Crystal  Symmetry  Method  G (polycrystalline average) [GPa]  Effective isotropic Young modulus Y [GPa]  Poisson's ratio of a randomly oriented polycrystal  Elastic stiffness constant C11 [GPa]  Elastic stiffness constant C12 [GPa]  Elastic stiffness constant C13 [GPa]  measured
hcp elemental magnesium  -  rev-vdW-DF2  17.2  44.3  0.290  59.8  27.3  20.6  shear modulus = 16.5 GPa (298 K), Young's modulus = 45 GPa (hexagonal), Poisson's ratio = 0.291 (A3, 298 K), C11 = 58.6 GPa (single crystal), C12 = 25 GPa (hcp, single crystal, 298 K), C13 = 21.8 GPa (hexagonal, single crystal, 298 K)
spinel cobaltosic oxide  -  revPBE  81.6  215  0.314  283  147  147  shear modulus = 83.7 GPa (polycrystal, 295 K, resonant ultrasound spectroscopy), Young's modulus = 219 GPa (polycrystal, 295 K, resonant ultrasound spectroscopy), Poisson's ratio = 0.308 (polycrystal, 295 K, resonant ultrasound spectroscopy)
zinc-blende mercury(II) telluride  -  r²SCANh  14.8  39.7  0.342  53.1  36.4  36.4  shear modulus = 14.7 GPa, Young's modulus = 39.4 GPa (290 K, Hill average from single-crystal stiffnesses), Poisson's ratio = 0.35 (290 K, Hill average from single-crystal stiffnesses), C11 = 53.6 GPa (cubic), C12 = 36.76 GPa (single crystal, 290 K, ultrasonic)
beta-silver monoiodide  -  vdW-DF3-opt2  4.79  13.7  0.426  37.0  28.1  25.9  shear modulus = 4.39 GPa (wurtzite, 298 K, Hill average of measured single-crystal constants, ultrasonic pulse), Young's modulus = 12 GPa (β), Poisson's ratio = 0.4 (β), C11 = 29.3 GPa (β, single crystal, 298 K, constant electric field), C12 = 21.3 GPa (β, single crystal, 298 K, constant electric field), C13 = 19.6 GPa (wurtzite, 298 K)
rock-salt silver monobromide  Fm3̄m  revTPSS  8.16  23.1  0.415  69.4  33.5  33.5  shear modulus = 9 GPa (rocksalt), Young's modulus = 25.3 GPa, Poisson's ratio = 0.399 (rock salt, single crystal, 300 K, Hill average of measured single-crystal constants, ultrasonic pulse), C11 = 56.3 GPa (rock-salt, single crystal, 300 K), C12 = 33 GPa (rock-salt, single crystal, 300 K)
HfB2O5  P21/c  optB88-vdW  141  350  0.246  400  141  108  -
cobaltous carbonate (CoCO₃)  R3̄c  B3LYP  56.4  147  0.299  243  105  71.9  -
spinel ZnCr2S4  Fd-3m  BLYP  40.6  104  0.274  121  53.9  53.9  -
dicalcium ferrite (Ca₂Fe₂O₅)  Pnma  rVV10  47.7  127  0.329  184  94.2  86.8  -
Mg10Si3O14(OH)4  Pnn2  vdW-DF2  85.5  211  0.234  244  55.5  86.2  Mg10Si3O14(OH)4 (superhydrous B, Pnnm): shear modulus = 96.99 GPa (Hill average of single-crystal elastic constants), Poisson's ratio = 0.24 (Hill average of single-crystal elastic constants)